Simulation summary

Zr4PSe5 (C2/m), +0.8% biaxial strain in the (001) plane; r²SCAN; mean atomic volume: 23.5 Å3/atom
BeHgCdS3 (Imm2); HSE06; mean atomic volume: 21.3 Å3/atom
PdLaGeN (No. 129); r²SCAN+D3(BJ)-ATM; mean atomic volume: 17.4 Å3/atom
KO2 (C2/c); r²SCAN; mean atomic volume: 19.1 Å3/atom [expt.: KO2 (I4/mmm): volume = 18.16 Å³/atom (diffraction)]
Ni2ThGe2 (No. 139); r²SCAN; mean atomic volume: 16.8 Å3/atom
Ta3Sb (No. 223); r²SCAN; mean atomic volume: 18.3 Å3/atom [expt.: volume = 18.24 Å³/atom (diffraction)]
BeZn4S2Se3 (R3m); MACE-MPA-0 (machine-learned potential); mean atomic volume: 21.2 Å3/atom
MgZn4Se5 (I-4); r²SCAN; mean atomic volume: 23.4 Å3/atom
Na5SiP3 (No. 14); r²SCAN; mean atomic volume: 20.8 Å3/atom
Ga (gallium) (No. 166), -0.75% (0001) biaxial strain; PBEsol; mean atomic volume: 21.7 Å3/atom [expt.: unstrained Ga (Cmcm): volume = 18.68 Å³/atom (257 K, diffraction)]
In3C5F5 (No. 1); r²SCAN+rVV10; mean atomic volume: 14.2 Å3/atom
Al4RhEuSi2 (No. 123); r²SCAN; mean atomic volume: 17.9 Å3/atom [expt.: volume = 18.07 Å³/atom (295 K, diffraction)]